According to r²SCAN, Rh₂NiCo in P4/mmm has a Co-3d N(EF) per eV per Co atom of 0.53, a Ni-3d N(EF) per eV per Ni atom of 0.67 and a Rh-4d N(EF) per eV per Rh atom of 0.76.

According to r²SCAN, Sn₂In₃CoSc₃ in P-62m has an absolute value of the spin moment μS at the Co site (SOC included) of 1.01 Bohr magnetons.

According to HSE06 + SOC, holes in wurtzite AlP has a thermoelectric power (TEP) at 300 K with doping of 1e+18 per cubic centimetre of 527 μV K⁻¹, a thermoelectric power (TEP) at 300 K with doping of 1e+19 per cubic centimetre of 333 μV K⁻¹, a thermoelectric power (TEP) at 300 K with doping of 1e+20 per cubic centimetre of 158 μV K⁻¹ and a thermoelectric power (TEP) at 300 K with doping of 1e+21 per cubic centimetre of 53 μV K⁻¹.

At the r²SCAN+rVV10 level, Br at the Se position (site 1 of 3) in W₂Nb₂S₅Se₃ in P1 (site fraction 1/6) shows a ΔE_sub of 0.65 eV.

According to r²SCAN+rVV10, Ba₂OS in Pmn2₁ (absolute temperature 300 K) has a median phonon mean free path for heat conduction of 12 nm, a median group speed of heat-conducting phonon modes of 1.8 km/s and a median relaxation time τ of the heat carriers of 7.4 ps.

At the LDA level, TaTiBa₂O₆ in Fm-3m shows a N(E) within ~0.2 eV of EF of 0.203 states/eV per atom.

At the LAK level, Eu₃S₄ in I-43d shows a formation energy of -2.08 eV per atom.

At the r²SCAN+rVV10 level, PbZnF₆(10-10) in R-3 (t_film = 7.6 Å) shows a conduction band minimum below the vacuum level of 7.60 eV.

According to r²SCAN, NbPbF₆ in C2/m has an electron DOS effective mass of 4.3 m_0, an effective density of states at the conduction band edge at 300 K of 2.3e+20 cm⁻³, a gap to the next-higher conduction band in the same spin channel of 0.01 eV, an energy of the opposite-spin conduction band minimum above the CBM of 0.41 eV, a hole effective mass of 9.6 m_0 and a density-of-states mass md* for holes of 4.9 m_0.

At the r²SCAN with HSE06 band edges level, Mn at the Cu position in cuprite Cu₂O (remark: further charges may be stable) shows a number of unpaired electrons per defect of charge +1 of 5 and a number of unpaired electrons per defect of charge 0 of 4.

At the r²SCAN level, the 121Sb Mössbauer spectrum of Zr6RhSb2 in P-62m shows a chemical isomer shift of antimony with respect to InSb of 2.11 mm/s, a Sb quadrupole interaction eQV_zz of -0.31 mm/s, a main component Vzz of the EFG tensor at Sb of 0.70 ×10²¹ V/m² and a η of the EFG at Sb of 0.00.

According to r²SCAN, IrCo₂Cr in Cmcm has an absolute value of the spin moment μS at the Cr site (SOC included) of 2.67 Bohr magnetons, an absolute value of the spin moment μS at the Co site (SOC included) of 1.75 Bohr magnetons, an absolute value of the spin moment μS at the Ir site (SOC included) of 0.53 Bohr magnetons and a total spin magnetization with SOC of 0.95 μB per formula unit.

At the r²SCAN level, Y7Ni2Zn in P4/mbm shows a Bader volume averaged over Y sites of 22.9 Å3, a Bader volume averaged over Ni sites of 30.7 Å3 and a Bader volume averaged over Zn sites of 35.0 Å3.

According to r²SCAN, Pt₁₅HfMg₄ in P4/mmm has an absorption cross section per particle volume (C_abs/V) for a small sphere immersed in water, 400 to 700 nm of 12 μm²/μm³ and an absorption cross section per particle volume (C_abs/V) for a small sphere immersed in water, 700 to 1350 nm of 4.7 μm²/μm³.

According to r²SCAN, Ga₈RhY₂ in P4/mmm has a number of electrons in occupied 4p states per Ga atom of 1.9 and a barycentre of the filled part of the Ga 4p band referenced to the Fermi energy of -3.49 eV.

According to r²SCAN+rVV10, Ag2HgSiTe4 in I-42m has a mean on-site force constant Φii of Ag of 57 N/m, a mean on-site force constant Φii of Hg of 52 N/m, a mean on-site force constant Φii of Si of 167 N/m and a mean on-site force constant Φii of Te of 115 N/m.

According to r²SCAN, RhCoS₄ in P2₁/c has a volume of 15.0 Å^3/atom.

At the r²SCAN+rVV10 level, GaY₄Te₃ in Cmmm shows a density of states at the Fermi energy of 0.32 per eV per atom.

According to optB86b-vdW, Gd₂C in R-3m has an interlayer sliding barrier of 5.15 meV/Å^2 and a barrier height for layer gliding (at the higher-barrier gap where there are two) of 5.15 meV/Å^2.

At the r²SCAN+rVV10 level, BiAgCaTe₃ in P3m1 shows a volume of 30.6 Å^3/atom.

At the r²SCAN+rVV10 level, amorphous hafnium niobium yttrium oxide (Hf₀.₅₁Nb₀.₃₁Y₀.₁₈O₂.₀₆₅) (remark: a learned potential made the glass) shows a density of 7.141 g/cm^3, a Young's modulus of 125.452 GPa, an average number of nearest neighbors per cation of 6.372, a bond length (mean) of 2.118 Å and an energy of formation of -3.469 eV per atom.

At the PBEsol+U+D3(BJ)-ATM level, Zn₂BeSe₃ in P3m1 (pressurized to 1 GPa) shows a frequency of the lowest Γ-point optical mode (negative values denote imaginary frequencies) of 46.98 cm^-1, an orientationally averaged electronic relative permittivity εr,∞ of 6.707, an orientationally averaged refractive index in the long-wavelength limit of 2.590 and a ne − no of 0.026. As measured, Zn2BeSe3 (alloy, F-43m) at ambient pressure has a refractive index of 2.4187 (ellipsometry in the visible).

At the HSE06 + SOC level, holes in RbBS₂ in R-3c shows a peak thermoelectric power factor per relaxation time at 300 K of 5.0 ×10¹⁰ W/(m K² s), a peak thermoelectric power factor per relaxation time at 600 K of 7.5 ×10¹⁰ W/(m K² s) and a peak thermoelectric power factor per relaxation time at 900 K of 8.5 ×10¹⁰ W/(m K² s).

According to r²SCAN+rVV10, Sc₃OCl₇ in P3m1 has a monolayer strain on release from the crystal of 0.0 %, a bulk layer spacing d of 5.83 Å and a shortest interlayer contact distance d_min of 3.61 Å.

According to r²SCAN+rVV10 with HSE06 band edges, GeO₂(100) [P4₂/mnm] covered by LaYO₃(100) [Pnma] has a valence band discontinuity ΔEv (positive if higher in the film) of 0.228 eV and a conduction band discontinuity ΔEc (positive if higher in the film) of 2.83 eV.

At the r²SCAN level, Hf₃KTe₆ in C2/m shows a degree of current spin polarization (negative when minority-spin dominated) of 0.00 %, a minimum plasma frequency over all directions of 0.29 eV, a maximum directional plasma frequency ωp,max of 3.00 eV, a resistivity–mean free path product of 41.2 10⁻¹⁶ Ω m², a best-axis resistivity scaling figure of merit ρ0 × λ of 27.5 10⁻¹⁶ Ω m² and a square root of the Fermi-surface average of v_F² of 4.92 10⁵ m/s.

According to r²SCAN with HSE06 band edges, antisite Na on the Cd sublattice in CdNa₆Cl₈ in Fm-3m (in the growth environment that most promotes this defect) (remark: further charges may be stable) has a formation energy with the Fermi level at midgap of 0.48 eV.

At the r²SCAN+rVV10 level, InBaRbBr₆ in P-31c shows an energy above the ground-state hull of 79 meV/atom, a cohesive energy of 3.31 eV per atom and a density of 3.88 g/cm^3.

At the PBEsol level, Sr2SnO4 in P42/ncm (+0.5% uniaxial strain along [001]) shows a threshold energy for strong absorption (10 per micrometer) of 4.036 eV, a reflectance R at λ = 589 nm of 12.58 %, a real refractive index (589 nm) of 2.099, a k at 589 nm of 0.000, a real refractive index (193 nm) of 2.276 and a k at 193 nm of 0.945.

According to r²SCAN, crystalline MoV deposited on amorphous HfSiO₄ (remark: a learned potential made the glass) has a vacuum WF of the gate electrode with the dielectric removed of 4.631 eV and an unrelaxed Wad of 2.096 J m-2.

At the r²SCAN+rVV10 level, K3Na2InBr6 in C2/m shows a number of electrons in occupied 3p states per K atom of 6.0, a band center ε_3p − E_VBM of occupied K states of -13.07 eV, a number of electrons in occupied 5s states per In atom of 1.9, a band center ε_5s − E_VBM of occupied In states of -2.25 eV, a number of electrons in occupied 5p states per In atom of 0.9 and a number of electrons in occupied 4p states per Br atom of 5.7.

According to r²SCAN, NbNaCsOF₅ in Pbcn has an energy above the ground-state hull of 0.0 meV/atom, a cohesive energy of 4.96 eV per atom and a density of 3.86 g/cm^3.